First-principles data

| compound | space group | system | experiment | method | calculated E_gap [eV] |
|---|---|---|---|---|---|
| LaHfFe2 | No. 10 | - | - | r2SCAN | 0.00 |
| Th3WN6 | No. 36 | - | - | DD-r2SCANH with spin-orbit coupling | 3.41 |
| Rh2O3 | No. 206 | - | Rh2O3 (I, R-3c): band gap 1.4 eV | DD-RSH-CAM with spin-orbit coupling | 1.86 |
| C6H18BGaO | P21/c | at 1 GPa | - | HSE06+D3 | 7.03 |
| Sc6GeS3 | No. 11 | - | - | r2SCAN | 0.00 |
| Cs2AlH5 | P4/mmm | - | - | GW (G0W0@r2SCAN) | 4.34 |
| BaGaGe | P-6m2 | on the lattice of BaAuGe | - | SCAN | 0.00 |
| SiGe3S4Se4 | P1 | - | - | PBEsol+D3(BJ) | 2.01 |
| δ-Al3Ni2 | No. 164 | uniaxial ε_[11-20] = -3%, ε_⊥ = 0 | - | HISS | 0.00 |
| Pd2CuSi4 | No. 166 | - | - | r2SCAN | 0.00 |
| clinoenstatite-type MgGeO3 | - | - | MgGeO3 (Pbca): optical gap 5.68 eV (polycrystal, 295 K, diffuse reflectance) | HSE06 | 4.59 |
| LiNbIrAl | No. 111 | (100) plane strained biaxially by -0.8% | - | r2SCAN+SOC | 0.00 |
| CdHg3ZnSTe4 | No. 8 | - | - | HSE06 | 0.55 |
| In4PN3 | P63mc | - | - | SCAN | 0.00 |
| KHBr2 | No. 166 | -1.2% axial strain in the [1-100] direction | - | rSCAN | 5.14 |
| ZnCdAs4 | No. 22 | - | - | sX-LDA | 0.85 |
| BiPd2Te2 | No. 194 | - | - | HSE06 | 0.00 |
| CaMnF6 | No. 225 | - | - | HSE06 | 5.50 |
| TiVB2 | No. 11 | 4/4 SL | - | r2SCAN | 0.00 |
| BaCaTe2 | No. 160 | - | - | PBEsol | 1.38 |
| Nb2Cu | No. 140 | - | - | MS-PBEl | 0.00 |
| HP-Bi2O3 | - | +1.6% biaxial strain in (0001), no Poisson relaxation | unstrained Bi2O3 (P21/c): band gap 2.8 eV (approximate) | r2SCAN0+SOC | 3.73 |
| CdS | P42/mnm | - | CdS (P63mc): band gap 2.42 eV | HSE06 | 2.01 |
| NbNi4B2 | Cmmm | - | - | r2SCAN | 0.00 |
| SrSc2ZrO6 | No. 123 | - | - | PBEsol | 1.38 |
| Sr5O4 | R-3m | - | - | r2SCAN | 0.00 |
| (H3O)Al(H5O2)F5·2H2O | No. 7 | - | - | r2SCAN+rVV10 | 7.05 |
| Pb3TiO5 | P21 | - | - | HSE06 | 3.51 |
| gamma′-GaSe | - | (0001) plane strained biaxially by -1.5% | unstrained GaSe (phase not stated): band gap 2.13 eV (0 K) | HSEsol | 2.03 |
| CsScGeBr6 | No. 149 | - | - | PBEsol | 2.73 |
| ScGaF6 | Fm-3m | on the lattice of ScAlF6 | - | HSE06 | 9.70 |
| FeWCl7 | No. 1 | - | - | rev-vdW-DF2 | 0.00 |